compound  symmetry  system  expt.  functional  remark  result
Cu2Sc2SO3  Cm, #8  -  -  SevenNet-0 (machine-learned potential)  -  frequency of the lowest Γ-point optical mode (negative values denote imaginary frequencies) 66.92 cm⁻¹
BaNbRuAs2  I-4m2  99Ru Mössbauer spectrum  -  r²SCAN  -  Ru Mössbauer isomer shift with respect to ruthenium metal -0.50 mm/s; quadrupole coupling eQV_zz at the Ru site 0.64 mm/s; EFG Vzz (Ru) 8.30 ×10²¹ V/m²; η of the EFG at Ru 0.00
RbAgSe  P63/mmc  -  -  r2SCAN+rVV10  -  EFG Vzz (Rb) -2.47 ×10²¹ V/m²; η of the EFG at Rb 0.00; magnitude of the Rb quadrupole coupling constant 7.96 MHz; highest zero-field quadrupole resonance frequency of the Rb nuclei 3.98 MHz; EFG Vzz (Ag) 19.8 ×10²¹ V/m²; η of the EFG at Ag 0.00
EuAl2As2O7  R32, #155  -  -  r2SCAN shifted to the HSE06 gap  -  long-wavelength refractive index 1.73; ion-clamped dielectric constant 2.99; real refractive index (589 nm) 1.77; optical birefringence (λ → ∞) 0.058; birefringence at a wavelength of 589 nm 0.055; Abbe number 19
mullite-type Bi2Fe4O9  -  -  ordered moment = 3.73 μB (single crystal, for Fe, 15 K, single-crystal neutron diffraction)  PBE+U  -  Fe spin moment 3.85 μ_B; O spin moment 0.17 μ_B
Zr2TiAl  Fm-3m, #225  -  -  r²SCAN  -  vibrational contribution to the free energy at 50 K 32 meV atom⁻¹; vibrational contribution to the free energy at 100 K 28 meV atom⁻¹; vibrational contribution to the free energy at 200 K 10 meV atom⁻¹; vibrational contribution to the free energy at 298 K -19 meV atom⁻¹; vibrational contribution to the free energy at 600 K -150 meV atom⁻¹; vibrational contribution to the free energy at 1000 K -383 meV atom⁻¹
Y4Zr3O12  P-1  interstitial Y, in the growth that favours it most  -  r2SCAN with HSE06 band edges  further charges may be stable  formation energy in the +3 charge state with the Fermi level at the valence band maximum -7.95 eV; formation energy in the +2 charge state with the Fermi level at the valence band maximum -3.74 eV
Ba3In2P4  C2/c, #15  -  -  HSE06 + spin-orbit coupling  -  Seebeck coefficient S of the undoped material at 900 K 115 uV/K
double perovskite lanthanum nickel manganite  P21/c, #14  double counting: following, bands: r2scan, kelvin: 600, wavelength: 633  -  r2SCAN+DMFT at 600 K with no U on the anions, paramagnetic, at long wavelengths  -  zero-frequency electronic refractive index n(0) within DMFT 2.35
SrBi2O6  P-31m, #162  neutral bismuth vacancy (V_Bi), 27-atom supercell  -  PBEsol  -  total spin moment per cell 3 μ_B; maximum local spin moment 0.438 μ_B
amorphous Zn57Sn19Ga12In12 oxide  -  -  -  r²SCAN  a learned potential made the glass  dielectric constant κ (static) 14.771
Rh(111)/Zr-terminated SrZrO3(101) stack  -  -  -  r2SCAN+rVV10  this method failed a lab check: a work of adhesion's change between two substrates  interfacial work of separation 1.61 J m⁻²; effective work of adhesion min(W_sep, 2γ_metal) 1.61 J m⁻²; contact angle 113 degrees
GaMo4Se8  F-43m  (111) surface, ending in Ga over Se, from the bulk band edges  -  r²SCAN  -  valence band maximum below the vacuum level 5.61 eV
CaTaIr  P4/nmm  -  -  r²SCAN  -  bare intraband plasma frequency ħω_p 3.93 eV; lowest principal unscreened plasma frequency 1.95 eV; first (lowest) plasmon energy 13.60 eV; solar energy absorption of an opaque layer 55 %; T_lum (film thickness 10 nm) 33 %; spectral extent of optical hyperbolicity 0.00 eV
diamond-cubic germanium  -  phosphorus-vacancy complex (P_Ge–V_Ge)  -  HSE06  -  binding energy Eb for P_Ge^{+} + V_Ge^{-} → (P_Ge-V_Ge)^{0} (> 0 is attractive) 0.81 eV; binding energy Eb for P_Ge^{+} + V_Ge^{2-} → (P_Ge-V_Ge)^{-} (> 0 is attractive) 0.99 eV; binding energy Eb for P_Ge^{+} + V_Ge^{3-} → (P_Ge-V_Ge)^{2-} (> 0 is attractive) 1.17 eV; binding energy Eb for P_Ge^{+} + V_Ge^{4-} → (P_Ge-V_Ge)^{3-} (> 0 is attractive) 1.28 eV
Nb5Mo4Cr  P4/mmm, #123  -  -  r²SCAN  -  NN Nb–Cr separation 2.73 Å; NN Nb–Mo separation 2.77 Å
La3Ga5SiO14  P3  -  -  Boltzmann equation in r2SCAN  -  average phonon linewidth-to-frequency ratio at 300 K from the Boltzmann transport equation with r2SCAN 8.18 %
Zn3(PO4)2  P-1  -  -  r²SCAN  -  effective mass mn* for electrons 16° away from the a axis 0.40 m₀; effective electron mass at 15° to the b* axis 0.45 m₀; electron m* at 15° relative to the c axis 0.49 m₀
Nb6MnIn  Pm-3, #200  -  -  r²SCAN  -  reflectance (λ = 450 nm) 59 %; reflectance (λ = 550 nm) 62 %; reflectance (λ = 633 nm) 65 %; reflectance (λ = 650 nm) 65 %
ScRh3(100)/AlInAs2(001) [zincblende (100)] interface  -  -  -  r2SCAN+rVV10  this method failed a lab check: work of separation  interfacial work of separation 2.53 J m⁻²
FrK2Ag3Bi2  R-3m, #166  -  -  HSE06  -  calculated band gap Eg 1.37 eV
Zr2CSe  R-3m  -  -  r²SCAN  -  per-atom electron population of the occupied Zr(4d) states 2.9; occupied Zr 4d band centre relative to EF -3.55 eV; per-atom electron population of the occupied C(2p) states 3.3; occupied C 2p band centre relative to EF -3.62 eV; per-atom electron population of the occupied Se(4p) states 4.6; occupied Se 4p band centre relative to EF -4.71 eV
Ba2SrZn2Ge2  R-3m, #166  -  -  r2SCAN+rVV10  metallic, and in good metals electrons carry most of the heat  bulk-to-shear modulus ratio 2.46; longitudinal sound velocity 3.14 km s⁻¹; transverse elastic wave velocity vt 1.61 km s⁻¹; Debye sound velocity vD 1.81 km s⁻¹; Debye temperature 170 K; κL,min 0.35 W/(m·K)
Cs2SiTe2Se  C2/m  -  -  r2SCAN+rVV10 shifted to the HSE06 gap  -  refractive index along the b axis at 589 nm 2.09; principal index of refraction at λ = 589 nm with vibration direction 59° from c 2.30; refractive index at 589 nm for light polarized at 23° to a 2.38
Hf3RhO  Cmcm  -  -  r²SCAN  -  heat of formation -1.51 eV/atom
Mg2BiN  R-3m  -  -  r²SCAN  metallic, and in good metals electrons carry most of the heat  bulk-to-shear modulus ratio 1.99; longitudinal sound velocity 4.45 km s⁻¹; transverse elastic wave velocity vt 2.44 km s⁻¹; Debye sound velocity vD 2.72 km s⁻¹; Debye temperature 312 K; κL,min 0.77 W/(m·K)
SrAg5In7  Imm2, #44  -  -  r²SCAN  -  bare intraband plasma frequency ħω_p 4.83 eV; lowest principal unscreened plasma frequency 4.76 eV; first (lowest) plasmon energy 10.14 eV; plasmonic FOM (−Re ε/Im ε) at 633 nm 0.93; solar energy absorption of an opaque layer 24 %; T_lum (film thickness 10 nm) 18 %
alpha-lithium ferrite  -  -  Curie temperature = 645 °C  r²SCAN  -  Curie temperature 929 K; mean-field ordering temperature 1280 K; paramagnetic Curie temperature θp -1310 K; stiffness constant D in the magnon dispersion E = Dq² 1190 meV Å²; exchange constant A 16 pJ/m
Hg4Se3S  Amm2  -3% uniaxial strain along [010]  -  MACE-MPA-0 (machine-learned potential)  -  strain energy 2.411 meV atom⁻¹; uniaxial stress (+ tensile, − compressive) -0.828 GPa
VNbAs2P2  Cm, #8  -  -  PET-OMAD-S (machine-learned potential)  -  heat of formation -0.60 eV/atom
LiCu2TaSeS3  Imm2  -  -  HSE06  -  calculated band gap Eg 2.79 eV
KYS2  R-3m  -  -  r2SCAN+rVV10  -  per-atom electron population of the occupied K(3p) states 6.0; centroid of the occupied K 3p PDOS (E_VBM = 0) -12.70 eV; per-atom electron population of the occupied Y(4d) states 1.7; per-atom electron population of the occupied S(3p) states 5.0; centroid of the occupied S 3p PDOS (E_VBM = 0) -1.43 eV